Computed values

Formula, Symmetry, Case, Method, Remark, ε(0), expt.
Na5CuO2Te, #123, -, DFT-PBEsol, -, 8, -
Sc2O2S, P63/mmc, -, DFT (r2SCAN), -, 17, -
CuAlS2, #166, -, DFT-PBEsol, -, 10, CuAlS2 (I-42d): static permittivity 7
K2CuAs, Cmcm, -, r2SCAN+rVV10, -, 10, -
HfOF2, #166, -, DFT (r2SCAN), -, 8, -
LaScO3, Imma, -, DFT (r2SCAN), -, 38, LaScO3 (Pnma): static permittivity 30 (298 K)
Cs3Pb2F7, #62, -, DFT (r2SCAN), -, 12, -
GaS, #12, -, r2SCAN+rVV10, -, 9, GaS (P63/mmc): static permittivity 8.63 (average over crystal directions)
zinc-blende ZnTe, -, -, DFT-PBEsol, doubtful, 11, static permittivity 9.67 (sphalerite)
ZrCl4, #13, uniaxial strain ∥ [100]: -2%, PBE+D3(BJ), -, 6, -
SiGe3C2O4, #5, -, PBE+D3(BJ), -, 8, -
chalcopyrite LiGaSe2, -, -, DFT-PBEsol, -, 9, -
half-Heusler YNiSb, -, -, DFT-PBEsol, doubtful, 21, -
Bi2UO6, #164, -, r2SCAN+rVV10, -, 42, -
ScAl3O6, P1, -, DFT-PBEsol, -, 6, -
SnSiO4, #65, -, DFT (LDA), -, 13, -
OsAsP, #31, -, DFT (r2SCAN), -, 28, -
NaLiBe2F6, #15, -, r2SCAN+rVV10, -, 6, -
ZnGeN2, #166, -, DFT-PBEsol, doubtful, 58, -
Li3Sc(BO3)2, #1, -, hybrid DFT (HSE06), -, 11, -
MgZnTe2, #156, ε_biax = +1.6% in the (0001) plane, DFT-PBEsol, doubtful, 10, -
Cs3Bi2Br9, #164, -, r2SCAN+rVV10, -, 10, static permittivity 11.75 (single crystal)
double perovskite Ba2YSbO6, -, -, r2SCAN+rVV10, -, 21, static permittivity 25 (cubic)
Rb2Ba2Te3, #199, -, r2SCAN+rVV10, -, 11, -
2H-ZnSe, -, ε_biax = +1.5% in the (0001) plane, DFT-PBEsol, doubtful, 10, unstrained ZnSe (F-43m): static permittivity 9.1 (clamped)
YLuO3, P3m1, -, DFT-PBEsol, -, 19, -
CsCaTaO4, #148, -, DFT (r2SCAN), -, 6, -
Li2BeF4, #40, -, r2SCAN+rVV10, -, 3, -
WMoSe4, #187, "+2.4% biaxial strain in (0001), no Poisson relaxation", PBE+D3(BJ), doubtful, 14, -
KLiSe, #129, -, r2SCAN+D3(BJ), -, 7, -
GeI2, R-3m, -, r2SCAN+D4, -, 43, -